- YCo2CP (Cmcm): r2SCAN N(EF) 0.54 per eV per atom
- AgTa2S4 (P-3m1, no. 164): r2SCAN+rVV10 ⟨q_Bader⟩(Ag) 0.50 e, ⟨q_Bader⟩(Ta) 1.75 e, ⟨q_Bader⟩(S) -1.00 e
- Ba6TeSe5 (C2/m, no. 12): r2SCAN+rVV10 bulk elastic modulus 39 GPa
- Cu3Au2Zn3 (Pmmm, no. 47): r2SCAN mean interband ε″ (800–2500 nm) 14
- Sr2SnIrO6 (P21/c, no. 14): r2SCAN and HSE06 static relative permittivity 15
- ZnN2H4Te (P1, no. 1): r2SCAN+rVV10 cell volume per atom 13 Å3/atom [measured: ZnN2H4Te (P21): volume 13.15 Å³/atom (293 K, diffraction)]
- Sc3Hf3NbN8 (R-3m, no. 166): r2SCAN volume-specific absorption cross-section σ_abs/V of a small sphere in H₂O (400–700 nm) 7.5 μm²/μm³, volume-specific absorption cross-section σ_abs/V of a small sphere in H₂O (700–1350 nm) 28 μm²/μm³
- film of hexagonal Mg(10-10) on cubic NaH(100): r2SCAN+rVV10 with HSE06 band edges (remark: this method failed a lab check: a barrier's change between two metals on one substrate) n-SBH 1.78 eV, p-SBH 3.12 eV
- CrMn2GeC(101) surface (I4/mcm, no. 140), C-terminated, with Mn beneath: r2SCAN workfunction 4.8 eV
- Cu3CrO6 (R3, no. 146): r2SCAN+U n(Cu 3d) per atom summed over filled states 9.1, barycentre of the filled part of the Cu 3d band referenced to the valence band edge Ev -3.86 eV, n(Cr 3d) per atom summed over filled states 3.9, barycentre of the filled part of the Cr 3d band referenced to the valence band edge Ev -3.70 eV, n(O 2p) per atom summed over filled states 4.9, barycentre of the filled part of the O 2p band referenced to the valence band edge Ev -3.49 eV
- SrCo4B4(100) surface (P42/n, no. 86): r2SCAN γ_surf 1.6 J/m2
- NaTlCaO3 (P21/m, no. 11): r2SCAN electric field gradient (EFG) Vzz at calcium nuclei 1.56 ×10²¹ V/m², calcium electric field gradient (EFG) asymmetry parameter 0.16, Ca quadrupolar coupling constant CQ (absolute value) 1.54 MHz, highest-frequency Ca NQR line 0.330 MHz
- PtGeSe (Pca21, no. 29), temp. 300 K: r2SCAN 3rd-order/2nd-order force ratio in percent for thermal displacements with classical statistics 13, % of heat-carrying phonon scattering from 4ph processes 2, percentage contribution of tunneling to thermal conductivity 0.00
- WSb2O6 (P-1), N on O's site, site 2i at 0.02 0.74 0.94, in the growth that favours it most: r2SCAN with HSE06 band edges midgap formation energy 2.51 eV
- KTlBiH (P3m1, no. 156): r2SCAN50 cell volume per atom 29 Å3/atom
- LiNb2O4 (Pnnm): r2SCAN (remark: the magnetic order is undecided) largest atomic magnetic moment 0.04 Bohr magnetons, saturation magnetisation μ_0M_s 0.03 T, magnitude of the spin polarisation P at the Fermi energy 44 %, energy advantage of parallel spin alignment over the best alternative arrangement 0.0 meV per magnetic atom
- YPd2Ga2 (I4/mmm, no. 139): r2SCAN volume-specific absorption cross-section σ_abs/V of a small sphere in H₂O (400–700 nm) 32 μm²/μm³, volume-specific absorption cross-section σ_abs/V of a small sphere in H₂O (700–1350 nm) 4.0 μm²/μm³
- orthorhombic ScAlN2(010) [wurtzite (10-10)]/cubic Bi12SiO20(100) heterojunction, lattice match 2: r2SCAN+rVV10 with HSE06 band edges valence band step from Bi12SiO20 to ScAlN2 1.13 eV, conduction band step from Bi12SiO20 to ScAlN2 1.97 eV
- BaAl2As2 (P21/c, no. 14), holes in the valence band: r2SCAN + SOC (remark: The undoped crystal's own electrons and holes change the coefficient by 10 μV/K or more up to 10¹⁸ per cm³ at 900 K, and the second set's often at heavier doping and lower temperature too. Those values hang on the gap, and on giving electrons and holes the same relaxation time. r2SCAN usually makes a gap too narrow. HSE06 gives these bands a gap of 1.51 eV) thermopower at 900 K for a doping level of 1e+18 cm⁻³ 673 μV K⁻¹, thermopower at 900 K for a doping level of 1e+19 cm⁻³ 492 μV K⁻¹, thermopower at 900 K for a doping level of 1e+20 cm⁻³ 296 μV K⁻¹, thermopower at 900 K for a doping level of 1e+21 cm⁻³ 118 μV K⁻¹
- CeIrIn5 (P4/mmm, no. 123): r2SCAN elastic constant C11 150 GPa, elastic constant C12 36.7 GPa, elastic constant C13 50.0 GPa, elastic constant C33 133 GPa, elastic constant C44 46.9 GPa, elastic constant C66 39.3 GPa [measured: C11 153.1 GPa (tetragonal, single crystal, 295 K, resonant ultrasound), C12 41.3 GPa (tetragonal, single crystal, 295 K, resonant ultrasound), C13 53.1 GPa (tetragonal, single crystal, 295 K, resonant ultrasound), C33 138.8 GPa (tetragonal, single crystal, 295 K, resonant ultrasound), C44 46.2 GPa (tetragonal, single crystal, 295 K, resonant ultrasound), C66 42 GPa (tetragonal, single crystal, 295 K, resonant ultrasound)]
- SrSi7P10 (P1), at 600 K: r2SCAN lattice thermal conductivity along the a axis within a single 100 nm grain 1.1 W/m-K, single-grain lattice thermal conductivity κl (b axis, 100 nm grain) 0.97 W/m-K, lattice thermal conductivity along the c axis within a single 100 nm grain 0.91 W/m-K
- BaZn2Ga2 (I4/mmm, no. 139): r2SCAN Zn quadrupolar coupling constant CQ (absolute value) 5.66 MHz, highest-frequency Zn NQR line 1.70 MHz, electric field gradient (EFG) Vzz at gallium nuclei 2.33 ×10²¹ V/m², gallium electric field gradient (EFG) asymmetry parameter 0.00, Ga quadrupolar coupling constant CQ (absolute value) 9.65 MHz, highest-frequency Ga NQR line 4.82 MHz
- BaMgTiF7 (P21/c, no. 14): r2SCAN+U ⟨q_Bader⟩(Ba) 1.77 e, ⟨q_Bader⟩(Mg) 1.79 e, ⟨q_Bader⟩(Ti) 2.20 e, ⟨q_Bader⟩(F) -0.82 e
- Sn4SeS3 (Pm): r2SCAN + SOC (remark: The undoped crystal's own electrons and holes change the coefficient by 10 μV/K or more up to 10¹⁸ per cm³ at 900 K, and the second set's often at heavier doping and lower temperature too. Those values hang on the gap, and on giving electrons and holes the same relaxation time. r2SCAN usually makes a gap too narrow. HSE06 gives these bands a gap of 0.99 eV) intrinsic thermopower at 600 K with a scattering rate proportional to the density of states -479 μV K⁻¹, intrinsic thermopower at 900 K with a scattering rate proportional to the density of states -262 μV K⁻¹
- Ba3CaTc2O9 (P-3m1, no. 164): r2SCAN ⟨q_Bader⟩(Ba) 1.59 e, ⟨q_Bader⟩(Ca) 1.55 e, ⟨q_Bader⟩(Tc) 2.30 e, ⟨q_Bader⟩(O) -1.21 e
- Ti2Cu (P21/m, no. 11): PBEsol ΔHf -0.1 eV atom⁻¹ [measured: Ti2Cu (I4/mmm): formation enthalpy -24.6 kJ/mol (calorimetry)]
- Rb3Ca2I2Cl5 (I4/mmm, no. 139): r2SCAN+rVV10 minimum Ca–Cl interatomic distance 2.67 angstrom, minimum Ca–I interatomic distance 3.08 angstrom, minimum Rb–Cl interatomic distance 3.59 angstrom
- Ga2Te3 (Cc): PBEsol mass density 5.68 g/cm³, energy relative to competing phases 1 meV atom⁻¹ [measured: Ga2Te3 (sphalerite, F-43m): density 5.75 g/cm³]
- hexagonal Y5Ge3(10-10) on a cubic BN(110) substrate: r2SCAN+rVV10 (remark: this method failed a lab check: work of separation) work of separation per unit area 1.94 J/m2
- Ba4AsSe2 (Cmcm, no. 63): r2SCAN+rVV10 energy above hull (E_hull) 70 meV atom⁻¹, cohesive energy per atom 4.27 eV atom⁻¹, mass density 4.78 g/cm³
- Ag2PbSnBr6 (R-3, no. 148): r2SCAN+rVV10 shifted to the HSE06 gap n⊥c (λ = 589 nm) 2.46, index of refraction along c at a wavelength of 589 nm 2.51
- BiZrIrO6 (P-31c, no. 163): r2SCAN cell volume per atom 14 Å3/atom